{"formula": "Ni2CrO5", "sg": "I41/amd", "xc": "r2SCAN+U+rVV10", "maximum altermagnetic spin splitting [eV]": 0.32, "avg. altermagnetic splitting ΔE_avg [eV]": 0.070, "energy of the lowest non-altermagnetic order relative to the lowest altermagnetic order [meV per magnetic atom]": 23.9}
{"formula": "tetragonal K2 O6 Tc1 W1", "sg": "P4/mmm", "xc": "r²SCAN", "V/N [Å³/atom]": 12.1}
{"formula": "NdAlSi", "sg": "I41md", "xc": "GGA-PBE", "remark": "4f moments left out", "magnetization M [μ_B/atom]": 0.00, "experimental value": "saturation moment per atom = 0.9667 μB (noncentrosymmetric tetragonal I4_1md, single crystal, in a saturating field, 2 K, magnetometry)"}
{"formula": "tetragonal C1 Co2 Mg1 Ni1", "sg": "P4/mmm", "case": "compare: mixture", "xc": "GGA-PBEsol", "GGA-PBEsol atomic volume [Å³/atom]": 10.44, "PBEsol formation enthalpy ΔH_f at 0 K [eV per atom]": -0.136, "maximum local magnetic moment (PBEsol) [Bohr magnetons]": 0.00}
{"formula": "rhombohedral Br2 Cl2 Mn1 Rb1", "sg": "R3̄", "xc": "GGA-PBE", "V/N [Å³/atom]": 32.1}
{"formula": "tetragonal GeS2", "sg": "I-42d", "xc": "GGA-PBEsol", "a-axis length [Å]": 5.576, "c-axis length [Å]": 9.012, "D_calc [g/cm3]": 3.242, "average nearest-neighbor distance [Å]": 2.229, "experimental value": "a = 5.48, c = 9.143 Å (diffraction); GeS2 (orthorhombic, Fdd2): density = 2.94 g/cm³ (single crystal)"}
{"formula": "Hg(SCN)2", "sg": "C2/m", "xc": "r2SCAN, of the electrons alone, at long wavelengths", "refractive index n": 1.894, "optical anisotropy Δn": 0.612}
{"formula": "tetragonal Au1 Nb2", "sg": "P4/nmm", "xc": "GGA-PBEsol", "magnetization M [μ_B/atom]": 0.00}
{"formula": "monoclinic Sb2 Sc2 Se1 Te5", "sg": "Cm", "case": "point defect Sn_Sc (next to 1 Sb, 1 Sc and 7 Te), sublattice concentration 1/6", "xc": "GGA-PBEsol", "substitution energy E_sub [eV]": 2.67}
{"formula": "trigonal F6 Mn1 Si1", "sg": "P3̄1c", "xc": "r2SCAN+U", "D_calc [g/cm3]": 3.52}
{"formula": "Na2S", "case": "(111) film, about 11 Å thick, with Ag for the outermost Na", "xc": "HSE06@PBE", "calculated E_g^dir [eV]": 1.813}
{"formula": "Ga2TeSe", "sg": "R3m", "xc": "optB86b-vdW", "E_form [eV per atom]": -0.42}
{"formula": "rock-salt BaS", "sg": "Fm-3m", "case": "+0.75% biaxial strain in the (111) plane", "xc": "GGA-PBEsol", "bulk elastic modulus [GPa]": 45, "experimental value": "unstrained BaS (Fm-3m): bulk modulus = 55.1 GPa (diamond-anvil powder XRD)"}
{"formula": "tetragonal Np1 O4 Pu1", "sg": "P4/mmm", "xc": "r²SCAN", "D_calc [g/cm3]": 11.39, "E_coh per atom [eV per atom]": 6.79}
{"formula": "monoclinic Ac1 O6 Ra2 Ta1", "sg": "C2/m", "xc": "r²SCAN", "magnetization M [μ_B/atom]": 0.00}
{"formula": "Ti₂CS MAX phase", "xc": "GGA-PBEsol", "isochoric thermal pressure coefficient γ_V at 300 K calculated with PBEsol [MPa/K]": 3.94}
{"formula": "trigonal Ag1 In3", "sg": "P3̄m1", "xc": "GGA-PBEsol", "V/N [Å³/atom]": 23.0}
{"formula": "La2SiN3H", "sg": "Immm", "xc": "r²SCAN", "D_calc [g/cm3]": 6.57, "signed distance to the hull of all other phases (positive above) [meV per atom]": 203, "E_coh per atom [eV per atom]": 5.39}
{"formula": "cubic Ga1 Ir1 Li2", "sg": "F4̄3m", "xc": "r²SCAN", "D_calc [g/cm3]": 8.74, "signed distance to the hull of all other phases (positive above) [meV per atom]": -8, "E_coh per atom [eV per atom]": 3.73, "electronic DOS g(E_F) [per eV per atom]": 0.27}
{"formula": "orthorhombic B1 Rh1", "sg": "Cmcm", "xc": "r²SCAN", "magnetization M [μ_B/atom]": 0.00}
{"formula": "rhombohedral S2 Sb1 Tl1", "sg": "R3", "xc": "r²SCAN", "electron band mass [m_0]": 0.68}
{"formula": "cubic Ni4 Sb4 V3", "sg": "P4̄3m", "case": "double counting: fixed, kelvin: 600", "xc": "PBEsol+DMFT at 600 K with a fixed double counting, paramagnetic", "band gap of the paramagnetic state from DMFT [eV]": 0.0, "DMFT quasiparticle mass enhancement m*/m_b": 2.1, "γ per formula unit (DMFT) [mJ/(mol K²)]": 138.5, "largest long-lived local moment along one axis in paramagnetic DMFT [Bohr magnetons]": 1.3, "maximum instantaneous local moment along a single axis (DMFT) [Bohr magnetons]": 2.26}
{"formula": "monoclinic Au1 Cl1 S1", "sg": "P2₁/c", "xc": "r2SCAN+D4", "D_calc [g/cm3]": 6.01}
{"formula": "K2Pb2Si2O7", "sg": "P-3", "case": "(10-10) surface, 14.9 Å film", "xc": "r²SCAN", "surface ionization energy [eV]": 4.92}